Calculated properties

r2SCAN meta-GGA gives the W-Al compound W9Al (P4/mmm) a D_calc of 17.70 g/cc, a cohesion energy of 7.48 eV/atom and a N(EF) of 0.542 per eV per atom.
PET-OMat-S (machine-learned potential) predicts that the (001) face of Pt-Ni compound PtNi2 (I4_1/amd) (16.5 Å film) has a surface formation energy of 1.99 J m-2.
r2SCAN+rVV10 predicts that Li2SrCaBr6 (R3) has a me* (∥ ab) of 0.36 m0 and an effective mass of electrons along the crystallographic c axis of 0.39 m0.
r2SCAN meta-GGA gives iridium-193 Mössbauer spectra of Sr-Ir-Pt-Sn compound Sr2IrPt3Sn4 (P-4m2) an Ir Mössbauer isomer shift with respect to iridium metal of -0.60 mm/s.
r2SCAN meta-GGA gives BaSrF2 (R-3m) (remark: without LO-TO splitting) an ω_max(Γ) of 282 1/cm.
DFT (PBEsol) gives B2 NdHg a DOS within ~0.4 eV of EF of 3.504 states/eV per atom, a spin polarization ratio near the Fermi energy of 83.11 % and a largest on-site spin moment of 3.248 μ_B.
r2SCAN meta-GGA gives the strontium rhodium carbide SrRhC2 (Amm2) a C44 of 0.8 GPa, a C55 of 42.5 GPa and a C66 of 38.5 GPa.
r2SCAN meta-GGA gives Nd2MoO4(SeO3)2 (P-1) (at 300 K) a κL of 2.6 W m-1 K-1, an isotope-pure lattice thermal conductivity (LTC) of 2.6 W m-1 K-1, a lattice thermal conductivity at a grain size of 100 nm of 1.9 W m-1 K-1, a lattice thermal diffusivity of 1.2 mm²/s, a constant-volume heat capacity of 2.17 MJ/(m³ K) and an anharmonic linewidth/frequency (heat-capacity-weighted, %) of 2.1.
anisotropic Eliashberg theory in PBEsol gives Mg3B4O (R-3m) a Tc (aniso. Eliashberg) of 24.8 K.
HSE06 hybrid DFT predicts that Li6Co2OF11 (P1) has a highest Co on-site moment magnitude within atom-centered spheres of 3.15 μ_B, a highest O on-site moment magnitude within atom-centered spheres of 0.24 μ_B and a highest F on-site moment magnitude within atom-centered spheres of 0.14 μ_B.
r2SCAN+U predicts that the barium cerium molybdenum oxide Ba2CeMoO6 (I4/m) has an energy above the convex hull of 8 meV atom⁻¹ and a D_calc of 6.54 g/cc.
r2SCAN meta-GGA gives the barium palladium arsenide BaPd3As2 (C2/m) a formation energy per atom of -0.73 eV/atom.
r2SCAN meta-GGA predicts that the Sc-Pt-In compound Sc3Pt2In (P4/mmm) has an average volume per atom of 19.4 Å³ per atom.
r2SCAN meta-GGA gives the Ag-Al compound AgAl (P2_13) an average volume per atom of 16.6 Å³ per atom. In experiments on AgAl (R-3m), the volume is 17.18 Å³/atom (diffraction).
vdW-DF3-opt2 predicts that a neutral Mg vacancy (12-fold site) in SrMg6Au4 (P-6m2) (33-atom cell) has a DOS within ~0.4 eV of EF of 0.419 states/eV per atom.
r2SCAN+U gives the magnesium scandium molybdenum oxide Mg2ScMoO6 (P1) a C45 of 0.4 GPa, a C46 of -3.6 GPa and a C56 of 5.3 GPa.